r2SCANh run on trigonal KScCdF6 (space group #149) finished: V/N = 17.2 Å^3/atom
r2SCAN+SOC run on monoclinic Cu2ZnSiS2Se2 (space group #5) finished: V/N = 19.4 Å^3/atom
r²SCAN run on monoclinic Ga6AlN2As5 (space group #8), ε_[010] = -1.2%, uniaxial finished: V/N = 18.8 Å^3/atom
GGA-PBEsol run on rhombohedral BeZn4S3Se2 (space group #160) finished: V/N = 19.4 Å^3/atom
rev-vdW-DF2 run on Ti3TeSe5 (space group P31m) finished: V/N = 23.1 Å^3/atom
r²SCAN run on alpha-elemental tin, -1.2% biaxial strain parallel to (001) finished: V/N = 35.0 Å^3/atom [expt.: unstrained Sn (Fd-3m): volume = 34.19 Å³/atom (diffraction)]
r²SCAN run on monoclinic gold(III) phosphate (AuPO4) (space group #15) finished: V/N = 14.2 Å^3/atom
GGA-PBEsol run on triclinic Hf2Ta7C6 (space group #1) finished: V/N = 12.9 Å^3/atom
r²SCAN run on Co17Al15 (space group P4/mmm) finished: V/N = 11.3 Å^3/atom
r2SCAN+U run on rhombohedral RbIn2PuBr6 (space group #146) finished: V/N = 40.7 Å^3/atom
r²SCAN run on orthorhombic Y3Pd2Sn3 (space group #63) finished: V/N = 23.6 Å^3/atom
GGA-PBEsol run on ScRhPtSn (space group I-4m2) finished: V/N = 16.6 Å^3/atom